Computed values

MnAlP (Pnma) by r2SCAN meta-GGA → interband ε2 at 0.5 eV 17, interband ε2 at 0.75 eV 28, interband ε2 at 1 eV 32, interband ε2 at 1.25 eV 27, interband ε2 at 1.5 eV 24, interband ε2 at 2 eV 26
LiSc(CN2)2 (No. 60) by r2SCAN+rVV10 → crystal density 2.42 g/cc, decomposition energy (negative if stable) -32 meV atom⁻¹, cohesion energy 5.94 eV atom⁻¹
EuMnO3 (No. 62) by r2SCAN meta-GGA → volume per atom 11.2 Å3/atom; vs observed: volume = 11.67 Å³/atom (diffraction)
YAu4In (P4/mmm) by r2SCAN meta-GGA → volume per atom 20.2 Å3/atom
Ga4SnSb2Te (No. 82) by G0W0 from r2SCAN (with r2SCAN's spin-orbit coupling added) → calculated spin-orbit-corrected G0W0 minimum direct gap 0.33 eV, calculated G₀W₀+SOC gap difference Eg(direct) − Eg(fundamental) 0.00 eV
amorphous Se81Ge11Ga8 by r2SCAN+rVV10 (remark: a learned potential made the glass; this method failed its lab check; its conductivities tend to be low) → 100 K thermal conductivity by the Allen-Feldman (AF) method 0.125 W/m·K, 150 K thermal conductivity by the Allen-Feldman (AF) method 0.132 W/m·K, 200 K thermal conductivity by the Allen-Feldman (AF) method 0.135 W/m·K, 250 K thermal conductivity by the Allen-Feldman (AF) method 0.136 W/m·K, 400 K thermal conductivity by the Allen-Feldman (AF) method 0.138 W/m·K, 500 K thermal conductivity by the Allen-Feldman (AF) method 0.139 W/m·K
Pd3PtAl3Ge (R3) by r2SCAN meta-GGA → bare intraband plasma frequency ħω_p 4.37 eV, smallest eigenvalue of the unscreened plasma frequency tensor 4.27 eV, first (lowest) plasmon energy 18.65 eV, opaque-surface solar absorptance α_sol 46 %, fraction of daylight transmitted by a 10-nm-thick film 21 %, width of the hyperbolic frequency range 0.00 eV
parkerite-type Pd3Bi2Se2, holes by HSE06 + SOC → thermopower S with 1e+18 carriers/cm³ at room temperature -5 μV/K, thermopower S with 1e+19 carriers/cm³ at room temperature -5 μV/K, thermopower S with 1e+20 carriers/cm³ at room temperature -5 μV/K, thermopower S with 1e+21 carriers/cm³ at room temperature -8 μV/K
Co2TiSi2 (No. 139) by PET-OMat-S (machine-learned potential) → B0 174 GPa
CsLiSO4 (Pnma), interstitial H by r2SCAN with HSE06 band edges (remark: The perfect crystal gains by a distortion that a defect or a carrier set off in another calculation, so it is probably unstable at 0 K, and these numbers are for the undistorted form) → (+/−) defect level above the top of the valence band 4.52 eV, (+/−) defect level below the bottom of the conduction band 2.60 eV
Ti8FeRh3 (No. 123) by r2SCAN meta-GGA → interband ε2 averaged over 800–2500 nm 43
Li2Cr2O7 (No. 15) by DD-r2SCANH → calculated electronic band gap 5.28 eV